Simulation summary

## Hf<sub>4</sub>MnGa<sub>3</sub> (#25)
DFT-r2SCAN results
avg. Bader vol. (Hf): 16.3 Å3
avg. Bader vol. (Mn): 19.3 Å3
avg. Bader vol. (Ga): 20.8 Å3

## NaTa<sub>3</sub>Ir<sub>3</sub>CuSnGeSb<sub>2</sub> (#160), (11-20) surface
DFT-r2SCAN results
surface energy: 1.84 J/m^2

## Ni<sub>3</sub>AuInBi (#156), (11-20) surface, t<sub>film</sub> = 4.4 Å
DFT-r2SCAN results
WF: 4.36 eV

## Ag<sub>5</sub>PaS<sub>5</sub> (#12)
DFT-r2SCAN results
V<sub>zz</sub>(Pa): -19.0 ×10²¹ V/m²
η<sub>Q</sub>(Pa): 0.26

## CuPdSe<sub>3</sub> (#11)
DFT-r2SCAN results
volume per atom: 20.7 Å3/atom

## HgTlN3O6 (R3)
HSE06+BSE results
binding energy of the lowest zero-momentum exciton: 1.639 eV

## β-AlGaO<sub>3</sub>/β-AlIn<sub>0.25</sub>Ga<sub>0.75</sub>O<sub>3</sub> heterojunction (substrate: β-Al<sub>0.5</sub>Ga<sub>1.5</sub>O<sub>3</sub>(010))
a dielectric-dependent hybrid with spin–orbit coupling results
conduction band step from β-AlGaO<sub>3</sub> to β-AlIn<sub>0.25</sub>Ga<sub>0.75</sub>O<sub>3</sub>: -0.490 eV
calculated bandgap of β-AlGaO<sub>3</sub>: 6.261 eV
calculated bandgap of β-AlIn<sub>0.25</sub>Ga<sub>0.75</sub>O<sub>3</sub>: 5.827 eV

## Pb3Zn2Se5 (C2/m)
DFT-r2SCAN results
electron effective mass m*: 0.17 m_e

## tetragonal rutile SnO<sub>2</sub>
DFT-PBEsol results
second-order elastic constant C<sub>33</sub>: 404 GPa
second-order elastic constant C<sub>44</sub>: 89.4 GPa
second-order elastic constant C<sub>66</sub>: 192 GPa
expt.: C33 449.6 GPa (single crystal), C44 103.7 GPa (single crystal), C66 207.4 GPa (cassiterite (rutile structure), 298 K)

## C<sub>2</sub>H<sub>7</sub>GdO<sub>8</sub>S (#2), (01-1) surface, outermost layer O, subsurface H
r2SCAN+rVV10 results
local moment on the gadolinium atoms nearest the surface: 6.85 μB

## MgGa2O4 (P4122), Ga on Mg's site, in the growth that favours it most
r2SCAN with HSE06 band edges results
remark: further charges may be stable
formation energy at the VBM for charge state +1: -3.71 eV

## BaAgAuSiTe<sub>4</sub> (#5)
HSE06 with spin–orbit coupling results
intrinsic Seebeck coefficient at 300 K: 92 μV K⁻¹
intrinsic Seebeck coefficient at 600 K: 46 μV K⁻¹
intrinsic Seebeck coefficient at 900 K: 36 μV K⁻¹

## Ga<sub>5</sub>P<sub>3</sub>Se<sub>3</sub> (#25)
r2SCAN+rVV10 results
aa component of the lattice thermal conductivity tensor at 300 K (BTE with r2SCAN force constants): 17.55 W/mK
BTE-calculated b-direction phonon thermal conductivity κ<sub>ph</sub> at 300 K in r2SCAN: 8.31 W/mK
κ<sub>L</sub>,c(300 K) from DFT (r2SCAN) + phonon BTE: 10.01 W/mK
thermal-conductivity-weighted median phonon mean free path at 300 K from r2SCAN BTE calculations: 101.7 nm
isotropic average of the lattice thermal conductivity tensor at 300 K without isotopic disorder (phonon Boltzmann equation, r2SCAN meta-GGA): 12.61 W/mK
r2SCAN BTE 4ph share of heat-carrying phonon scattering at T = 300 K: 14.9 %

## LaRu<sub>4</sub>Sb<sub>12</sub> (#204)
DFT-r2SCAN results
shear modulus μ: 56.6 GPa
Young's modulus: 144 GPa
transverse contraction ratio: 0.27
mass per unit volume: 8.18 g/cc
hydrostatic bulk modulus: 104 GPa
universal anisotropy index A^U: 0.37
expt.: bulk modulus 98 GPa (filled skutterudite)

## C (#227), Sn–Si defect pair (Sn<sub>C</sub>–Si<sub>C</sub>)
DFT-HSE06 results
remark: shallow levels aren't counted
most positive stable charge state: 2 e

## PrBO<sub>3</sub> (#62), Mg on the Pr site
r2SCAN with HSE06 band edges results
remark: 4f levels left out
E(+1/0) - E<sub>VBM</sub>: 0.79 eV
E<sub>CBM</sub> - E(+1/0): 5.55 eV
E(0/-1) - E<sub>VBM</sub>: 0.96 eV
E<sub>CBM</sub> - E(0/-1): 5.38 eV

## NaAlP2S6 (Fdd2), at 600 K
DFT-r2SCAN results
phonon frequency below which 50% of the heat is carried for a grain size of 100 nm: 44 cm^-1
phonon frequency below which 90% of the heat is carried for a grain size of 100 nm: 107 cm^-1

## ordered Cs<sub>0.5</sub>K<sub>0.5</sub>CaSb (#99)
r2SCAN+rVV10 results
ΔE<sub>hull</sub>: 17 meV/atom
cohesion energy: 2.94 eV atom⁻¹
mass per unit volume: 3.37 g/cc
formation energy with SOC: -0.992 eV atom⁻¹

## InGaN (In fraction 0.633) (#186), random alloy
DFT-HSE06 results
calculated energy gap: 1.35 eV

## WMo<sub>2</sub>Ni (#123)
r2SCAN-L results
enthalpy of formation: 0.16 eV atom⁻¹

## TiSi<sub>2</sub>(010) (Cmcm)/Ba<sub>3</sub>W<sub>2</sub>O<sub>9</sub>(01-12) stack
r2SCAN+rVV10 results
minimum distance across the interface d<sub>min</sub>: 1.96 Å
dipole-induced potential shift at the interface: 0.94 eV

## SrGe<sub>2</sub>P<sub>2</sub> (#105), C on the P site
DFT-HSE06 results
E(0/-1) - E<sub>VBM</sub>: 0.08 eV
E<sub>CBM</sub> - E(0/-1): 1.04 eV

## La<sub>2</sub>PdGa<sub>8</sub> (#123)
DFT-r2SCAN results
free-carrier plasma energy without interband screening: 4.69 eV
minimum principal-axis bare plasma energy ħω_p,min: 3.21 eV
lowest bulk plasmon energy: 13.50 eV
LSPR quality factor −ε′/ε″ (λ = 633 nm): 0.35
solar absorptivity of the opaque material: 30 %
visible transmittance T<sub>vis</sub> at a film thickness of 10 nm: 15 %

## Ti<sub>3</sub>Pt<sub>4</sub>Si<sub>4</sub> (#71)
DFT-r2SCAN results
volume per atom: 15.2 Å3/atom

## chalcopyrite ZnSiP<sub>2</sub>, electrons
PBEsol on HSE06 bands results
drift mobility at 300 K: 700 cm²/(V s)
μ<sub>w</sub> (300 K): 200 cm²/(V s)
diffusivity at 300 K: 18 cm²/s
momentum relaxation time at 300 K: 140 fs
percentage of resistivity due to acoustic-phonon scattering, rounded to the nearest 5 percent: 15
conductivity mass (300 K): 0.36 m_e

## Rb2Pt3S4 (Fmmm), Rb on Pt's site, site 8e at 0.25 0.25 0, in the growth that favours it most
r2SCAN+rVV10 with HSE06 band edges results
remark: further charges may be stable
formation energy at the VBM for charge state 0: 2.57 eV
formation energy at the VBM for charge state -1: 3.21 eV

## Ca<sub>3</sub>Cu (#123)
DFT-r2SCAN results
volume per atom: 31.8 Å3/atom

## Zr<sub>2</sub>TiS<sub>4</sub> (#12)
DFT-r2SCAN results
ρλ product along the least favorable axis: 52.0 ×10⁻¹⁶ Ω m²

## RuCoGe2Si2 (R-3m)
SevenNet-l3i5 (machine-learned potential) results
volume per atom: 14.8 Å3/atom

## RhSbS (#198)
DFT-r2SCAN results
closest Rh–S contact distance: 2.47 Å
closest Sb–S contact distance: 2.50 Å

## FeTi<sub>4</sub>(PO<sub>4</sub>)<sub>6</sub> (#2)
r2SCAN+U results
saturation magnetization: 0.11 T

## Sr3Ca5Te8 (R-3m), at 600 K
r2SCAN+rVV10 results
frequency below which phonons contribute 50% of κ<sub>L</sub>: 47 cm^-1
frequency below which phonons contribute 90% of κ<sub>L</sub>: 91 cm^-1